formula  symmetry  case  lab value  functional  remark  result
C8H8K2O8Zn  C2/c  -  -  r2SCAN+rVV10  -  mean on site force constant (K) 43 N/m; mean on site force constant (Zn) 194 N/m; mean on site force constant (H) 222 N/m; mean on site force constant (C) 841 N/m; mean on site force constant (O) 417 N/m
Sn2Ge3SeTe4  Imm2  -  -  PET-OMat-S (machine-learned potential)  without LO-TO splitting  highest zone-center phonon frequency 168 cm-1
Ba3H5  P63/mcm  spin polarisation off  -  r2SCAN  -  density 4.39 g/cm³; cohesive energy 2.78 eV/atom; states at Fermi level 0.215 per eV per atom
Pd6CuTe  C2/m  -  -  r2SCAN  -  resistivity times mean free path along worst axis 21.9 ×10⁻¹⁶ Ω m²
ThBC  P4122  -  -  r2SCAN  -  nearest neighbours (B–C) 1.50 Å; nearest neighbours (Th–C) 2.48 Å
AgIn2PSe2  I-4m2  hole carriers  -  HSE06+SOC  -  Seebeck coefficient at 300 K (doping 1e+18 per cm³) 471 μV/K; Seebeck coefficient at 300 K (doping 1e+19 per cm³) 290 μV/K; Seebeck coefficient at 300 K (doping 1e+20 per cm³) 146 μV/K; Seebeck coefficient at 300 K (doping 1e+21 per cm³) 57 μV/K
stibiocolumbite (NbSbO4)  -  -  band gap = 3.1 eV (powder)  HSE06+D3  -  calculated band gap 3.7 eV
Cs3Rb2AuSb2  R-3m  -  -  PBEsol  -  lowest optical phonon at the zone centre (negative if imaginary) 31.84 cm⁻¹; mean electronic relative permittivity 7.372; long-wavelength refractive index (mean over directions) 2.715
YCoCuSi2  I-4m2  -  -  r2SCAN  -  states at the Fermi level per eV per atom of its element (Y 4d) 0.41; states at the Fermi level per eV per atom of its element (Co 3d) 0.51; states at the Fermi level per eV per atom of its element (Cu 3d) 0.077; states at the Fermi level per eV per atom of its element (Si 3p) 0.19
monoclinic zirconia  -  (Y_Zr–Ge_Zr) defect complex  -  r2SCAN  -  lowest energy found relative to the nearest pair (charge -1, 4.56 Å apart) 0.32 eV
Bi2Al4O9(010) surface  Pbam  outermost layer Bi (out of BiAl), subsurface 2 O, Al (out of BiAl), O, O, Al2O, O, O, BiAl, 2 O, 2 O, BiAl and O  -  r2SCAN  -  outer atoms move out from slab middle (Bi) -0.12 Å
Pnma CuSbS2(001)/R-3m RbLuSe2(10-14)  -  -  -  r2SCAN+rVV10  -  work of separation 0.45 J/m²; shortest distance across 2.43 Å; interface dipole 0.56 eV
Mg3Ag4  I4/mmm  -  -  r2SCAN  -  states at the Fermi level 0.27 per eV per atom
CaZnOS (calcium zinc oxysulfide)  P63mc  -  optical gap = 4.5 eV (the peak of the host exciton's band, not its onset, at 10 K, by luminescence excitation spectroscopy, on a powder)  AM05  -  calculated band gap 2.8 eV
CaLa2Fe3O9  Pnma  -  -  r2SCAN+U  -  formation energy -2.6 eV/atom
Na4Lu(CO3)3F  Cc  -  -  r2SCAN  -  mean Bader charge (Na) 0.90 e; mean Bader charge (Lu) 2.28 e; mean Bader charge (C) 2.35 e; mean Bader charge (O) -1.34 e; mean Bader charge (F) -0.84 e
corundum-type V2O3  R-3c  -  -  r2SCAN+U  in its own antiferromagnetic order  net magnetic moment 0.0 μB/atom
CdZn3Se4  Pm  -  -  HSE06  doubtful: it includes the strain energy of another functional's geometry  formation energy -0.8 eV/atom
YAu2Al  Fm-3m  -  -  RPA@r2SCAN  doubtful: it includes the strain energy of another functional's geometry  formation energy -0.7 eV/atom
P63mc GaN(11-20) on I-42d CuBSe2(101)  -  -  -  r2SCAN+rVV10 with HSE06 band edges  -  valence offset (film less substrate) -1.59 eV; conduction offset (film less substrate) -0.736 eV
Bi5S7  C2/m  -  -  r2SCAN  -  net magnetic moment 0.0 μB/atom
marcasite chromium diantimonide  -  -  -  rVV10  -  calculated least direct gap 0.24 eV
KCeHg2Br8  P-1  -  -  r2SCAN+rVV10  -  electrons per atom (filled shells, K 3p) 6.0; band centre from the valence band top (filled shells, K 3p) -13.66 eV; electrons per atom (filled shells, Ce 5d) 1.6; electrons per atom (filled shells, Ce 4f) 1.2; band centre from the valence band top (filled shells, Ce 4f) -0.31 eV; electrons per atom (filled shells, Hg 5d) 9.9
Lu2Sn2O7  Fd-3m  electrons  -  r2SCAN+SOC  -  highest power factor over relaxation time (300 K) 2.4 ×10¹⁰ W/(m K² s); highest power factor over relaxation time (600 K) 6.5 ×10¹⁰ W/(m K² s); highest power factor over relaxation time (900 K) 12 ×10¹⁰ W/(m K² s)
beta-lead dioxide  -  -  volume = 13.87 Å³/atom (diffraction)  HSE06  -  volume 14 Å³/atom
ZnTiGa2  P4/mmm  -  -  HSE06  -  elastic Debye temperature 438.9 K
MgVCo2  P4/mmm  -  -  r2SCAN  -  largest spin moment within a sphere 1.23 μB
NiAlTe  R3m  -  -  r2SCAN+rVV10  -  states at the Fermi level per eV per atom of its element (Ni 3d) 0.28; states at the Fermi level per eV per atom of its element (Al 3p) 0.10; states at the Fermi level per eV per atom of its element (Te 5s) 0.004; states at the Fermi level per eV per atom of its element (Te 5p) 0.20
layered LiCoO2  R-3m  -  a = 2.813, c = 14.042 Å (layered R-3m, polycrystal, powder XRD Rietveld)  PBE  -  lattice constant a 2.850 Å; lattice constant c 14.021 Å
WMoTeSeS2  P3m1  -  -  r2SCAN+rVV10  -  permittivity at 633 nm (ε1) 17; permittivity at 633 nm (ε2) 8.0
SrCa4O5  I4/m  -  -  SCAN  -  volume 14 Å³/atom
BaGe7P12  R-3  -  -  HSE06  -  calculated least direct gap 1.73 eV